| composition | unit cell volume [Å³], lab-measured |
|---|---|
| Rb2PuCl6 (P63mc, Z = 2, powder X-ray diffraction) | 560 |
| HfMnGe (P-62m, 9 atoms per cell) | 148 |
| Co2MnSi (L21, Fm-3m, Z = 4) | 182 |
| CsAgSe4 (P212121, 24 atoms per cell) | 739 |
| Co2Si (Pnma, Z = 4, powder, Guinier X-ray diffraction) | 130 |
| Cs2Mo6Se6 (Tl2Mo6Se6 type, P63/m, 14 atoms per cell, single crystal, X-ray diffraction) | 355 |
| LiCoPO4 (orthorhombic olivine, Pnma, Z = 4, Pnma setting, powder X-ray diffraction) | 285 |
| C8H7N3O3S (P-1, 44 atoms per cell, 295 K, diffraction) | 471 |
| C14H8N2Se3 (Pca21, Z = 4, 296 K, diffraction) | 1370 |
| DyMn2O5 (orthorhombic, Pbam, Z = 4, powder, 300 K, XRD Rietveld refinement) | 353 |
| Dy(OH)3 (P63/m, Z = 2) | 122 |
| KCo2As2 (ThCr2Si2-type tetragonal, I4/mmm, Z = 2, single crystal, 300 K, single-crystal x-ray diffraction) | 196 |
| Ca3NbGa3(SiO7)2 (P321, 23 atoms per cell, single crystal, single-crystal X-ray diffraction) | 283 |
| C7H7Cl2CuNO (P-1, Z = 2, 297 K, diffraction) | 440 |
| VCdAgO4 (Pnma, Z = 4, diffraction) | 372 |
| HfS2 (P-3m1, 3 atoms per cell) | 67 |
| Ca3Ga2Si3O12 (Ia-3d, 160 atoms per cell, diffraction) | 1740 |
| PaAs2 (P4/nmm, Z = 2) | 129 |
| DyH2 (fluorite, Fm-3m, Z = 4, 298 K) | 141 |
| NiSi2 (cubic Fm-3m, Fm-3m, Z = 4, diffraction) | 158 |
| Fe (Im-3m, 2 atoms per cell, diffraction) | 23 |
| BaSe2 (C2/c, Z = 4, diffraction) | 397 |
| SiO2 (β-quartz, P6222, 9 atoms per cell, 1000 K) | 118 |
| PtSn2 (fluorite, Fm-3m, Z = 4, 298 K) | 265 |
| NiS2 (cubic, Pa-3, 12 atoms per cell) | 183 |
| Mn4Si7 (tetragonal, P-4c2, 44 atoms per cell, polycrystal, X-ray diffraction) | 534 |
| LuIr (Pm-3m, Z = 1, diffraction) | 37 |
| Na2Ti2Sb2O (anti-K2NiF4 type, I4/mmm, 14 atoms per cell) | 284 |
| KNiSO4F (Pna21, 64 atoms per cell, 295 K, diffraction) | 879 |
| C8H6NO (P-1, 32 atoms per cell, 295 K, diffraction) | 304 |
| Sr2MnMoO6 (P21/c, 20 atoms per cell, diffraction) | 256 |
| NaCdAs (Pnma, 12 atoms per cell, diffraction) | 272 |